Calculated properties

* Si–Al–Ca–O–N glass (27.4 at.% Si, 10.5 at.% Al, 2.4 at.% Ca, 32.8 at.% O and 26.8 at.% N): r2SCAN+rVV10 (remark: a learned potential made the glass) vibrational entropy at 300 K 1.48 k_B per atom, phonon zero-point energy 102 meV atom⁻¹
* Zr3NiIr2GaAl2 (Amm2): r2SCAN E above hull 19 meV atom⁻¹, cohesive energy per atom 6.00 eV per atom, electronic density of states at the Fermi level N(E_F) 0.41 per eV per atom, unrenormalised electronic heat capacity coefficient 8.64 mJ/(mol K²), ρ 9.25 g/cm^3, ΔH_f (incl. SOC) -0.893 eV per atom
* Nb4NiGe (I422): r2SCAN, quasi-harmonic to first order, at constant pressure, with the electrons' part, if any r2SCAN isobaric heat capacity at 300 K 144.6 J/(mol K)
* BaFeRhP2 (I-4m2): PBEsol+DMFT electronic specific heat coefficient 5.575 mJ/(mol K²)
* Ni5Ga2Al (Cmmm): r2SCAN E above hull 13 meV atom⁻¹, cohesive energy per atom 4.48 eV per atom, electronic density of states at the Fermi level N(E_F) 0.46 per eV per atom, unrenormalised electronic heat capacity coefficient 8.64 mJ/(mol K²), ρ 8.35 g/cm^3
* Sc4Zr2S9 (P-3c1): r2SCAN E above hull 69 meV atom⁻¹, cohesive energy per atom 5.62 eV per atom, electronic density of states at the Fermi level N(E_F) 0.26 per eV per atom, unrenormalised electronic heat capacity coefficient 9.3 mJ/(mol K²), ρ 3.39 g/cm^3
* Ru3IrO8 (Immm): r2SCAN specific heat capacity at 300 K 0.347 J/(g K), electronic specific heat C_el 4 J/(mol K)
* Ti3Ni13 (P-6m2): PBEsol+DMFT electronic specific heat coefficient 74.96 mJ/(mol K²)
* LaPt4B (P6/mmm): r2SCAN E above hull 3 meV atom⁻¹, cohesive energy per atom 6.36 eV per atom, electronic density of states at the Fermi level N(E_F) 0.28 per eV per atom, unrenormalised electronic heat capacity coefficient 3.96 mJ/(mol K²), ρ 15.39 g/cm^3, ΔH_f (incl. SOC) -0.853 eV per atom
* La–Ti–O glass (22.6 at.% La, 14.5 at.% Ti and 62.9 at.% O): r2SCAN+rVV10 (remark: a learned potential made the glass) vibrational entropy at 300 K 2.72 k_B per atom, phonon zero-point energy 60.4 meV atom⁻¹
* Ba2Ca2BiAsO (I4mm): r2SCAN+rVV10 phonon entropy S_ph(50 K) 40.6 J/(mol K), phonon entropy S_ph(100 K) 108.5 J/(mol K), phonon entropy S_ph(200 K) 206.5 J/(mol K), phonon entropy S_ph(298 K) 270.9 J/(mol K), phonon entropy S_ph(600 K) 389.9 J/(mol K), phonon entropy S_ph(1000 K) 478.1 J/(mol K)
* Hf–Si–O–N glass (31.8 at.% Hf, 4.8 at.% Si, 43.7 at.% O and 19.7 at.% N): r2SCAN+rVV10 (remark: a learned potential made the glass) vibrational entropy at 300 K 2.36 k_B per atom, phonon zero-point energy 72.5 meV atom⁻¹
* Pu2Br8F (C2/m): r2SCAN+rVV10 E above hull 177 meV atom⁻¹, cohesive energy per atom 3.37 eV per atom, electronic density of states at the Fermi level N(E_F) 0.46 per eV per atom, unrenormalised electronic heat capacity coefficient 11.8 mJ/(mol K²), ρ 4.87 g/cm^3, ΔH_f (incl. SOC) -1.558 eV per atom
* PbCdSTe (R3m): PBEsol frequency of the lowest Γ-point optical mode (negative values denote imaginary frequencies) 39.01 cm⁻¹, linear CTE α_avg (300 K) 17.08 ppm/°C, heat-capacity-weighted average of the mode Grüneisen parameters at 300 K 0.824, constant-pressure heat capacity at 300 K 97.76 J/(mol K), S(298.15 K) 186.48 J/(mol K)
* chalcopyrite AgGaSe2: PBEsol linear CTE α_avg (300 K) 4.925 ppm/°C, heat-capacity-weighted average of the mode Grüneisen parameters at 300 K 0.548, constant-pressure heat capacity at 300 K 95.44 J/(mol K), S(298.15 K) 162.92 J/(mol K); vs observed: linear thermal expansion coefficient 7.1 10⁻⁶/K (300 K), standard entropy 159.6 J/(mol K) (298 K, EMF)
* delafossite LaCuO2 (R-3m): a learned potential, harmonic, at constant volume, on a structure that the potential relaxed and DFT didn't harmonic heat capacity at 298 K by a learned potential 83.2 J/(mol K)
* HfPtNiGa (F-43m): PBEsol+DMFT electronic specific heat coefficient 6.760 mJ/(mol K²)
* Zr–Ti–Hf–Y–O glass (12.3 at.% Zr, 9.2 at.% Ti, 7.5 at.% Hf, 5.1 at.% Y and 65.8 at.% O): r2SCAN+rVV10 (remark: a learned potential made the glass) vibrational entropy at 300 K 2.29 k_B per atom, phonon zero-point energy 68.9 meV atom⁻¹
* SrLaAsTe (R3m): r2SCAN+rVV10 phonon entropy S_ph(50 K) 24.0 J/(mol K), phonon entropy S_ph(100 K) 68.8 J/(mol K), phonon entropy S_ph(200 K) 130.0 J/(mol K), phonon entropy S_ph(298 K) 168.4 J/(mol K), phonon entropy S_ph(600 K) 237.2 J/(mol K), phonon entropy S_ph(1000 K) 287.6 J/(mol K)
* ScZr5Al6 (Immm): r2SCAN E above hull 59 meV atom⁻¹, cohesive energy per atom 4.98 eV per atom, electronic density of states at the Fermi level N(E_F) 0.69 per eV per atom, unrenormalised electronic heat capacity coefficient 19.7 mJ/(mol K²), ρ 4.77 g/cm^3
* La3Ag5Zn6 (Immm): r2SCAN E above hull 35 meV atom⁻¹, cohesive energy per atom 2.78 eV per atom, electronic density of states at the Fermi level N(E_F) 0.49 per eV per atom, unrenormalised electronic heat capacity coefficient 16.4 mJ/(mol K²), ρ 7.79 g/cm^3
* Ba3B6O11(OH)2 (Pc): r2SCAN phonon entropy S_ph(50 K) 36 J/(mol K), phonon entropy S_ph(100 K) 106 J/(mol K), phonon entropy S_ph(200 K) 238 J/(mol K), phonon entropy S_ph(298 K) 353 J/(mol K), phonon entropy S_ph(600 K) 636 J/(mol K), phonon entropy S_ph(1000 K) 898 J/(mol K)
* La3Co3Ga (Cmcm): r2SCAN E above hull 87 meV atom⁻¹, cohesive energy per atom 4.27 eV per atom, electronic density of states at the Fermi level N(E_F) 0.61 per eV per atom, unrenormalised electronic heat capacity coefficient 10.08 mJ/(mol K²), ρ 7.19 g/cm^3
* Y4Pd5Pt (C2/m): r2SCAN E above hull 53 meV atom⁻¹, cohesive energy per atom 5.23 eV per atom, electronic density of states at the Fermi level N(E_F) 0.45 per eV per atom, unrenormalised electronic heat capacity coefficient 10.6 mJ/(mol K²), ρ 8.83 g/cm^3, ΔH_f (incl. SOC) -0.951 eV per atom
* GaGeAsSe glass (atomic ratio Ga:Ge:As:Se = 12:11:28:49): r2SCAN+rVV10 (remark: a learned potential made the glass) vibrational entropy at 300 K 4.69 k_B per atom, phonon zero-point energy 27.9 meV atom⁻¹
* orthorhombic GeSe: r2SCAN+rVV10, harmonic, at constant volume constant-volume heat capacity at 298 K (r2SCAN, harmonic approximation) 47.8 J/(mol K); vs observed: heat capacity 49.88 J/(mol K) (298.15 K)
* LaCoSi3 (Fmm2): PBEsol+DMFT electronic specific heat coefficient 5.015 mJ/(mol K²)
* GeSiTeSe glass (atomic ratio Ge:Si:Te:Se = 7:9:62:22): r2SCAN+rVV10 (remark: a learned potential made the glass) vibrational entropy at 300 K 5.52 k_B per atom, phonon zero-point energy 23.8 meV atom⁻¹
* Co2N (Pnnm), +3.6% shear strain between [001] and [100]: PBEsol+DMFT electronic specific heat coefficient 13.578 mJ/(mol K²)
* K2CN2 (C2/m): r2SCAN isochoric heat capacity C_V at T = 50 K 29.0 J/(mol K), isochoric heat capacity C_V at T = 100 K 62.5 J/(mol K), isochoric heat capacity C_V at T = 200 K 85.5 J/(mol K), isochoric heat capacity C_V at T = 298 K 95.0 J/(mol K), isochoric heat capacity C_V at T = 600 K 109.5 J/(mol K), isochoric heat capacity C_V at T = 1000 K 117.0 J/(mol K)
* 2H-NbSe2: PBEsol+DMFT electronic specific heat coefficient 8.415 mJ/(mol K²); vs observed: Sommerfeld coefficient 19.08 mJ/(mol K²) (from 0.6 to 10 K, by relaxation calorimetry, on a single crystal)
* RuB2 (Pmmn): PBEsol+DMFT electronic specific heat coefficient 1.461 mJ/(mol K²); vs observed: Sommerfeld coefficient 1.65 mJ/(mol K²) (from 0.085 to 3 K, from the heat capacity, on a polycrystal)